{"formula": "Ac2AgSbO6", "sg": "C2/m", "xc": "DFT-r2SCAN", "NN Sb–O separation [Å]": 1.99, "NN Ag–O separation [Å]": 2.37, "NN Ac–O separation [Å]": 2.48}
{"formula": "aurous iodide (AuI)", "sg": "P-3m1", "xc": "r2SCAN+D3(BJ)", "cell volume per atom [Å3/atom]": 30.7, "measured": "AuI (P42/ncm): volume 32.48 Å³/atom (diffraction)"}
{"formula": "BiRhO3", "sg": "Pnma", "case": "(010) surface, ending in half a plane of BiO over O, from the bulk band edges", "xc": "DFT-HSE06", "valence band maximum below the vacuum level [eV]": 4.82}
{"formula": "copper dialuminide (110) [I4/mcm]/niobium iron antimonide (110) [F-43m]", "xc": "r2SCAN+rVV10", "remark": "this method failed a lab check: work of separation", "work of separation W_sep [J/m2]": 2.63}
{"formula": "TlBa2AcF8", "sg": "I-4m2", "xc": "DFT-r2SCAN", "energy above the convex hull [meV/atom]": 26, "crystal binding energy relative to isolated atoms [eV/atom]": 5.30, "density [g/cm³]": 6.03, "formation energy per atom including spin-orbit coupling [eV/atom]": -3.887}
{"formula": "La3Cu3Sb4", "sg": "I-43d", "case": "Cr replacing Cu, at the allowed chemical potentials that minimize its formation energy", "xc": "r2SCAN with HSE06 band edges", "formation energy E_f of the defect with charge 0 for a Fermi level at the top of the valence band [eV]": 0.92, "formation energy E_f of the defect with charge -1 for a Fermi level at the top of the valence band [eV]": 1.83}
{"formula": "Y6NiSb2", "sg": "P-62m", "xc": "r2SCAN+rVV10", "remark": "metallic, and in good metals electrons carry most of the heat", "B/G": 1.66, "longitudinal speed of sound [km s⁻¹]": 4.55, "transverse wave speed c_T [km s⁻¹]": 2.63, "Debye sound velocity v_D [km s⁻¹]": 2.92, "θ_Debye [K]": 291, "κ_L,min [W m⁻¹ K⁻¹]": 0.61}
{"formula": "Y5SnSe5", "sg": "C2/m", "xc": "r2SCAN+rVV10", "shear modulus μ [GPa]": 40.7, "elastic modulus [GPa]": 100, "Poisson's coefficient ν": 0.23, "density [g/cm³]": 5.36, "bulk modulus −V(∂P/∂V) [GPa]": 62.2, "universal anisotropy index A^U": 0.92}
{"formula": "CaMg(TeO3)2", "sg": "P21/c", "case": "temperature: 300", "xc": "DFT-r2SCAN", "lattice thermal conductivity along the most conductive direction at 300 K (BTE, r2SCAN) [W m⁻¹ K⁻¹]": 4.58, "average lattice thermal conductivity κ_L at 300 K without isotope scattering (Boltzmann transport equation, r2SCAN) [W m⁻¹ K⁻¹]": 4.01, "four-phonon scattering fraction for heat-carrying modes at 300 K from the Boltzmann transport equation with r2SCAN [%]": 4.0, "phonon MFP at 50% of cumulative κ_L at 300 K from the Boltzmann transport equation with r2SCAN [nm]": 28.9, "aa component of the lattice thermal conductivity tensor at 300 K (BTE with r2SCAN force constants) [W m⁻¹ K⁻¹]": 4.29, "κ_L along b at 300 K (r2SCAN, phonon BTE) [W m⁻¹ K⁻¹]": 3.65}
{"formula": "Zr2Ir3Al9", "sg": "Cmcm", "xc": "DFT-r2SCAN", "V_zz(Zr) [×10²¹ V/m²]": -2.17, "zirconium electric field gradient (EFG) asymmetry parameter": 0.20, "magnitude of the Zr quadrupole coupling constant [MHz]": 9.23, "Zr NQR frequency ν_NQR (highest line) [MHz]": 2.75}
{"formula": "stannite-type Cu2CdSiTe4", "case": "Br replacing Te, 1 out of 16", "xc": "DFT-PBEsol", "net magnetic moment of the simulation cell (spin only) [μB]": 0.989, "highest spin moment of any atom [μB]": 0.238}
{"formula": "ordered Ba0.1875Sr0.8125", "sg": "Amm2", "xc": "DFT-r2SCAN", "mean atoms-in-molecules (AIM) charge on Ba [e]": 0.29, "mean atoms-in-molecules (AIM) charge on Sr [e]": -0.07}
{"formula": "GaAlSb2", "sg": "I-42d", "case": "Mg on Al's site, in the growth that favours it most", "xc": "r2SCAN+rVV10 with HSE06 band edges", "defect formation energy at mid-gap [eV]": 0.18}
{"formula": "lithium hexahydroxyplatinate (Li2Pt(OH)6)", "sg": "P-3", "xc": "r2SCAN+rVV10 shifted to the HSE06 gap", "refractive index at 589 nm (E ⊥ c)": 1.89, "n (E ∥ c, λ = 589 nm)": 1.90}
{"formula": "As2SO2", "sg": "C2", "case": "+1.5% biaxial strain parallel to (001)", "xc": "HSE12", "computed smallest valence-to-conduction band gap at the same k-point [eV]": 4.359}
{"formula": "Rb3IrH6", "sg": "Fm-3m", "xc": "DFT-r2SCAN", "computed bandgap [eV]": 3.59}
{"formula": "LuFe2", "sg": "P63/mmc", "xc": "DFT-r2SCAN", "density of states at the Fermi level [per eV per atom]": 0.97}
{"formula": "Ba3In2O6", "sg": "I4/mmm", "case": "interstitial H", "xc": "r2SCAN with HSE06 band edges", "(+/−) defect level above the top of the valence band [eV]": 1.81}
{"formula": "MgHfN2", "sg": "I41/amd", "xc": "r2SCAN+rVV10", "density [g/cm³]": 8.65, "ΔE vs. competing phases [meV/atom]": -158, "crystal binding energy relative to isolated atoms [eV/atom]": 6.27}
{"formula": "Mg2B24C", "sg": "P-4n2", "xc": "DFT-r2SCAN", "frequency ω of the strongest infrared-active mode [cm-1]": 950, "absolute infrared intensity of the most intense band [km/mol]": 443, "total infrared intensity [km/mol]": 3597, "ω_LO,max [cm-1]": 1117}
{"formula": "La4Co3CrO12", "sg": "P-1", "xc": "r2SCAN+U shifted to the HSE06 gap", "computed energy difference ΔE (absorption onset minus band gap) [eV]": 0.56, "threshold energy for direct absorption of 10 per micrometer [eV]": 3.49, "α_direct at λ = 589 nm [per μm]": 0.00, "theoretical maximum power conversion efficiency of a 0.5 μm thick solar cell from direct absorption [%]": 6.5}
{"formula": "Ra2CuScO4", "sg": "P4/mmm", "xc": "r2SCAN shifted to the HSE06 gap", "threshold energy for direct absorption of 1 per micrometer [eV]": 3.79, "computed energy difference ΔE (absorption onset minus band gap) [eV]": 0.14, "threshold energy for direct absorption of 10 per micrometer [eV]": 4.72, "α_direct at λ = 589 nm [per μm]": 0.00, "theoretical maximum power conversion efficiency of a 0.5 μm thick solar cell from direct absorption [%]": 0.3}
{"formula": "Se2Br", "sg": "Pnma", "xc": "DFT-HSE06", "computed smallest direct gap [eV]": 1.31}
{"formula": "a-Si0.68Al0.32O0.75N0.72", "xc": "r2SCAN+rVV10", "remark": "a learned potential made the glass; this method failed its lab check; its conductivities tend to be low", "κ at 300 K in the Allen-Feldman model [W m⁻¹ K⁻¹]": 1.24, "heat diffusivity at 300 K [mm²/s]": 0.588}